Calculated properties

SnWO<sub>4</sub> (Cmcm, orthorhombic)
functional: r2SCAN+U
calculated smallest direct gap: 2.59 eV
experimental value: SnWO4 (β (cubic), P213): band gap = 2.7 eV (direct, approximate)

fluorite CdF2 (Fm-3m), on the lattice of HgF2
functional: GW (G₀W₀@PBE)
calculated E<sub>gap</sub>: 4.99 eV
experimental value: unstrained CdF2 (Fm-3m): band gap = 8.0 eV (approximate value)

BN (F-43m), at 4 GPa
functional: DFT-PBEsol
Poisson's ratio (Voigt–Reuss–Hill average): 0.128
v<sub>L</sub> (polycrystal): 16.17 km/s
transverse sound velocity v<sub>t</sub> of the polycrystalline aggregate: 10.56 km/s
Θ<sub>D</sub> (elastic): 1916 K
experimental value: BN (cubic, F-43m) at ambient pressure: Poisson's ratio = 0.15, longitudinal speed of sound = 16365 m/s, or 16.365 km/s (polycrystal, sintered single-phase compact); BN (zincblende, F-43m) at ambient pressure: transverse speed of sound = 10780 m/s (orientational average, from measured elastic moduli), Debye temperature = 1700 K

Co<sub>3</sub>IrO<sub>6</sub> (R3, rhombohedral)
functional: r2SCAN+U
heat of formation: -1.11 eV atom⁻¹

TiCu2Al (Fm-3m)
functional: DFT-PBEsol
lattice constant a: 5.960 Å
mass per unit volume: 6.335 g cm⁻³
average nearest-neighbor distance: 2.581 Å
experimental value: a = 6.024 Å (diffraction)

La<sub>2</sub>YMnO<sub>6</sub> (P2<sub>1</sub>/c, monoclinic)
functional: DFT-r2SCAN
mass per unit volume: 6.16 g cm⁻³
formation energy with respect to competing phases: 35 meV atom⁻¹
cohesive energy: 6.58 eV atom⁻¹

B<sub>3</sub>AsSe<sub>6</sub> (P31m, trigonal)
functional: DFT-HSE06
calculated smallest direct gap: 1.60 eV

NbCoB<sub>2</sub> (Pnma, orthorhombic)
functional: DFT-r2SCAN
mass per unit volume: 7.59 g cm⁻³
cohesive energy: 6.49 eV atom⁻¹
Fermi-level density of states: 0.363 per eV per atom